Within r2SCAN, MoRuAu2O6 (P3, no. 143) is found to have a volume of 13.3 Å^3/atom. Within OFR2, Zn2CuBa (R3m, no. 160) is found to have a volume of 22.7 Å^3/atom. Al4Zn2Au3Pd3 (P4/mmm, no. 123) was studied in r2SCAN, where its volume equals 14.9 Å^3/atom. 6H-FeBaO3 (P63/mmc, no. 194) was studied in r2SCAN, where its volume equals 12.5 Å^3/atom. Experiment gives FeBaO3 (R3m) a volume of 13.08 Å³/atom (293 K, diffraction). Within r2SCAN+U, Ba4YMn3O12 (R-3m) is found to have a volume of 13.9 Å^3/atom. Within r2SCAN, La2BC (C2/m, no. 12) is found to have a volume of 24.2 Å^3/atom. NbTaHfC3 (I4mm, no. 107) was studied in PBEsol, where its volume equals 11.3 Å^3/atom. InAg6Ba2 (P-3m1, no. 164) was studied in HSE06, where its volume equals 25.7 Å^3/atom. Within BEEF-vdW, Pb2In2S3Po2 (P-3m1) (+2.4% biaxial strain in the (0001) plane) is found to have a volume of 31.1 Å^3/atom. CuAuZnGeS4 (I-4) was studied in PBEsol, where its volume equals 19.4 Å^3/atom. Within r2SCAN+U, a random alloy of La2NiPt0.25Mn0.75O6 (P21/c) is found to have a volume of 11.9 Å^3/atom. Within r2SCAN+rVV10, HfCu2Rb2Te4 (C222, no. 21) is found to have a volume of 31.0 Å^3/atom. Within r2SCAN, PtNi2 (Cm, no. 8) is found to have a volume of 12.5 Å^3/atom. Within r2SCAN, Cd3MgSe3Te (Amm2, no. 38) is found to have a volume of 29.7 Å^3/atom. TlNaP2O6 (C2/c, no. 15) was studied in r2SCAN, where its volume equals 14.9 Å^3/atom. Cu5InTe4 (P1) was studied in r2SCAN+rVV10, where its volume equals 23.2 Å^3/atom.